## MgGa2Al (P4/mmm)
r2SCAN meta-GGA results
minimum gallium–aluminum bond distance d<sub>min</sub>: 2.89 Å
minimum magnesium–gallium bond distance d<sub>min</sub>: 2.89 Å

## CaGeTeSe (No. 10)
rMGGAC results
remark: doubtful: the run may have ended in a false, metastable or unconverged electronic or spin state
computed band gap: 1.9 eV

## Li<sub>5</sub>Fe<sub>3</sub>Co<sub>2</sub>RuAs<sub>6</sub> (No. 25)
r2SCAN meta-GGA results
net magnetization: 0.0 μB per atom

## LaAuSbS (No. 166)
r2SCAN+rVV10 results
mean energy of the filled antimony 5s states measured from the Fermi level: -9.67 eV
Sb 5p PDOS per atom integrated over occupied states: 3.5
mean energy of the filled antimony 5p states measured from the Fermi level: -3.36 eV
S 3p PDOS per atom integrated over occupied states: 4.5
mean energy of the filled sulfur 3p states measured from the Fermi level: -3.40 eV

## Pt2Cd (P-3m1)
MS0 results
average DOS within approximately ±0.2 eV of the Fermi level: 0.514 states/eV per atom
average electron speed at the Fermi level: 6.420 10⁵ m/s

## KNpV<sub>2</sub>O<sub>8</sub> (No. 12)
r2SCAN meta-GGA results
net magnetization: 0.2 μB per atom

## C<sub>4</sub>H<sub>4</sub>N<sub>2</sub>O<sub>2</sub> (No. 61)
r2SCAN with spin–orbit coupling results
spin-orbit-induced spin splitting in the valence band: 0.00 meV
valence-band spin-splitting constant: 0.00 eV Å
conduction-band spin splitting: 0.00 meV
spin-splitting strength α in the conduction band: 0.00 eV Å

## ZnNiN (No. 123)
DFT (PBEsol) results
density: 7.061 g/cm³
nearest-neighbor distance averaged over all atoms: 1.905 Å
unit-cell edge length a: 3.008 Å
lattice parameter c: 3.588 Å
average Zn-site bond length (4 nearest neighbors): 2.127 Å

## La3Co4Sn4 (I-43m)
r2SCAN meta-GGA results
magnitude of the Co quadrupole coupling constant: 24.6 MHz
highest pure quadrupole resonance frequency of cobalt: 4.75 MHz
Sn-site V<sub>zz</sub>: -11.3 ×10²¹ V/m²
quadrupole asymmetry parameter for tin: 0.06

## 60HfO<sub>2</sub>–28.9ZrO<sub>2</sub>–8.3Al<sub>2</sub>O<sub>3</sub>–2.8La<sub>2</sub>O<sub>3</sub> glass (mol%)
r2SCAN+rVV10 results
remark: a learned potential made the glass; this method failed its lab check; its conductivities tend to be low
thermal conductivity (Allen-Feldman, 600 K): 1.01 W m⁻¹ K⁻¹

## K3Ag2PbCl9 (P-3m1)
r2SCAN+rVV10 results
Ag-site V<sub>zz</sub>: -0.25 ×10²¹ V/m²
quadrupole asymmetry parameter for silver: 0.00
Pb-site V<sub>zz</sub>: -2.72 ×10²¹ V/m²
quadrupole asymmetry parameter for lead: 0.00

## Mg<sub>2</sub>Pt<sub>3</sub>Al<sub>9</sub> (No. 63)
r2SCAN meta-GGA results
mean Bader basin volume V<sub>Bader</sub> of Mg: 6.4 Å3
mean Bader basin volume V<sub>Bader</sub> of Pt: 39.7 Å3
mean Bader basin volume V<sub>Bader</sub> of Al: 10.6 Å3

## monoclinic Ba<sub>2</sub>BiTaO<sub>6</sub>
HSE06, with r2SCAN's spin-orbit correction results
computed cell absorber E<sub>g</sub>: 2.95 eV
observed: Ba2BiTaO6 (R-3): band gap 3.2 eV (film, 40 nm, optical absorption)

## ScNiRu (No. 74)
r2SCAN meta-GGA results
B<sub>0</sub>: 179 GPa

## crystalline Zr<sub>3</sub>TaC<sub>4</sub> on top of a-Al<sub>2</sub>O<sub>3</sub>, interfacial oxygen 7 nm⁻²
r2SCAN meta-GGA results
remark: a learned potential made the glass
vacuum work function of the separated metal slab: 4.690 eV

## titanium pyroarsenate (TiAs<sub>2</sub>O<sub>7</sub>) (No. 15), As<sub>Ti</sub> center
r2SCAN with HSE06 band edges results
remark: further charges may be stable
E(+/-) - E<sub>VBM</sub>: 3.27 eV
E<sub>CBM</sub> - E(+/-): 1.31 eV

## zircon-type lanthanum vanadate, vanadium self-interstitial
r2SCAN with HSE06 band edges results
N<sub>unpaired</sub> (q = +5): 0.00
N<sub>unpaired</sub> (q = +4): 1
N<sub>unpaired</sub> (q = +2): 3
N<sub>unpaired</sub> (q = +1): 0.00
N<sub>unpaired</sub> (q = 0): 1

## TiTaSe<sub>4</sub> (No. 10)
r2SCAN+rVV10 results
Ti 3d partial density of states at the Fermi level per eV per Ti atom: 0.86
Ta 5d partial density of states at the Fermi level per eV per Ta atom: 0.82
Se 4p partial density of states at the Fermi level per eV per Se atom: 0.12

## (20-23) ZrBeSi surface (No. 194)
DFT (PBEsol) results
surface energy σ: 2.4 J m-2

## BaCa<sub>2</sub>Sc<sub>4</sub>O<sub>9</sub> (No. 166)
HSE06 hybrid DFT results
computed band gap: 3.8 eV

## BaLa3Cu4O12 (Im-3)
r2SCAN meta-GGA results
net magnetization: 0.0 μB per atom

## (100) KC<sub>6</sub>HO<sub>4</sub>Cl<sub>2</sub>·2H<sub>2</sub>O surface (No. 14), top layer a half layer of H, then O, from the bulk band edges
HSE06 hybrid DFT results
VBM depth below vacuum: 6.4 eV

## Re<sub>6</sub>Se<sub>7</sub>I<sub>4</sub> (No. 161), Vac<sub>I</sub> center, Wyckoff site 6a, x = 0, y = 0, z = 0.14
r2SCAN+rVV10 with HSE06 band edges results
remark: further charges may be stable
emission FWHM at 300 K for electron capture in charge state 0: 0.16 eV

## Pd<sub>4</sub>AlSb (No. 62)
r2SCAN meta-GGA results
minimum palladium–aluminum bond distance d<sub>min</sub>: 2.51 Å
minimum palladium–antimony bond distance d<sub>min</sub>: 2.56 Å